Within r²SCAN+rVV10, BaSbSn (No. 187) is found to have a ΔE_hull of 104 meV/atom, a cohesive energy of 3.56 eV atom⁻¹, a DOS at the Fermi level of 0.45 per eV per atom, a bare linear specific-heat coefficient γb of 3.21 mJ/(mol K²), a density of 5.81 g/cm³ and a spin-orbit-corrected formation energy per atom of -0.736 eV atom⁻¹. half-Heusler ScPtSb (F-43m) was studied in r2SCAN meta-GGA, where its Cv(50 K) equals 22.8 J/(mol K), its Cv(100 K) equals 48.9 J/(mol K), its Cv(200 K) equals 66.3 J/(mol K), its Cv(298 K) equals 70.8 J/(mol K), its Cv(600 K) equals 73.8 J/(mol K) and its Cv(1000 K) equals 74.4 J/(mol K). Within r2SCAN meta-GGA, Pd4PtSr (No. 65) is found to have a ΔE_hull of 1 meV/atom, a cohesive energy of 4.42 eV atom⁻¹, a DOS at the Fermi level of 0.84 per eV per atom, a bare linear specific-heat coefficient γb of 11.94 mJ/(mol K²), a density of 10.57 g/cm³ and a spin-orbit-corrected formation energy per atom of -0.437 eV atom⁻¹. Within r2SCAN meta-GGA, TiPdPb (F-43m) is found to have a lowest zone-center optical phonon frequency (negative if imaginary) of 162.6 cm^-1, a mean coefficient of linear thermal expansion at T = 300 K of 9.279 ppm/°C, an average Grüneisen parameter at 300 K of 1.733, an isobaric heat capacity at 300 K of 72.30 J/(mol K) and an entropy at 298.15 K of 109.50 J/(mol K). Within PBEsol+DMFT, a film with its surfaces parallel to the (001) planes of AgIrMoW (approximately 10 Å thick, indexed in the ordered unit cell, with Nb on the outermost Mo sites) is found to have an electronic specific heat coefficient Cel/T of 8.244 mJ/(mol K²). AsMg2Pd8 (No. 71) was studied in r2SCAN meta-GGA, where its ΔE_hull equals 57 meV/atom, its cohesive energy equals 4.00 eV atom⁻¹, its DOS at the Fermi level equals 0.32 per eV per atom, its bare linear specific-heat coefficient γb equals 8.2 mJ/(mol K²) and its density equals 9.42 g/cm³. As2GaNi5 (No. 71) was studied in r2SCAN meta-GGA, where its ΔE_hull equals 42 meV/atom, its cohesive energy equals 4.25 eV atom⁻¹, its DOS at the Fermi level equals 0.68 per eV per atom, its bare linear specific-heat coefficient γb equals 12.80 mJ/(mol K²) and its density equals 8.45 g/cm³. In experiments on LaNiO3 (R-3c), the Sommerfeld coefficient is 11.7 mJ/(mol K²) (on a single crystal). LaNiO3 (Imma) (+2.25% shear strain between [010] and [001]) was studied in PBEsol+DMFT, where its electronic specific heat coefficient Cel/T equals 8.845 mJ/(mol K²). Within DFT (PBEsol), AsCdPPb (No. 24) is found to have a lowest zone-center optical phonon frequency (negative if imaginary) of 40.29 cm^-1, a mean coefficient of linear thermal expansion at T = 300 K of 4.397 ppm/°C, an average Grüneisen parameter at 300 K of 0.496, an isobaric heat capacity at 300 K of 94.40 J/(mol K) and an entropy at 298.15 K of 160.60 J/(mol K). AuSn2 with 1/8 substitution of Au atoms by Ag and 3/16 substitution of Sn atoms by Al was studied in r2SCAN meta-GGA (remark: it fails the test of stability), where its ΔV/V on formation from the elements equals 3.69 %, its heat of formation (ΔH_form) equals -0.1338 eV/atom and its energy relative to competing phases equals 0.0755 eV/atom. Within PBEsol+DMFT, MoNi7 (No. 225) ((001) biaxial strain, ε∥ = -4.5%, ε⊥ = 0) is found to have an electronic specific heat coefficient Cel/T of 24.416 mJ/(mol K²). Within r2SCAN meta-GGA, Mn3Pd12Rh (No. 123) is found to have a ΔE_hull of 29 meV/atom, a cohesive energy of 4.28 eV atom⁻¹, a DOS at the Fermi level of 0.78 per eV per atom, a bare linear specific-heat coefficient γb of 29.4 mJ/(mol K²) and a density of 10.81 g/cm³. Within r2SCAN meta-GGA, CaGa2Rh2 (No. 139) is found to have a ΔE_hull of 0.0 meV/atom, a cohesive energy of 4.51 eV atom⁻¹, a DOS at the Fermi level of 0.25 per eV per atom, a bare linear specific-heat coefficient γb of 2.90 mJ/(mol K²) and a density of 7.06 g/cm³. InNiPt6 (No. 123) was studied in r2SCAN meta-GGA, where its ΔE_hull equals 29 meV/atom, its cohesive energy equals 5.38 eV atom⁻¹, its DOS at the Fermi level equals 0.95 per eV per atom, its bare linear specific-heat coefficient γb equals 17.92 mJ/(mol K²), its density equals 18.24 g/cm³ and its spin-orbit-corrected formation energy per atom equals -0.216 eV atom⁻¹. NiScPa2S5 (Cmc21) was studied in r2SCAN meta-GGA, where its ΔE_hull equals 24 meV/atom, its cohesive energy equals 5.79 eV atom⁻¹, its DOS at the Fermi level equals 0.48 per eV per atom, its bare linear specific-heat coefficient γb equals 10.08 mJ/(mol K²), its density equals 7.18 g/cm³ and its spin-orbit-corrected formation energy per atom equals -1.774 eV atom⁻¹. Within DFT (PBEsol), SrIn2P2 (R-3m) is found to have a lowest zone-center optical phonon frequency (negative if imaginary) of 62.58 cm^-1, a mean coefficient of linear thermal expansion at T = 300 K of 10.37 ppm/°C, a CTE perpendicular to c at 300 K of 9.344 ppm/°C, a c-axis coefficient of thermal expansion (CTE) at 300 K of 12.41 ppm/°C, an average Grüneisen parameter at 300 K of 1.161 and an isobaric heat capacity at 300 K of 118.00 J/(mol K).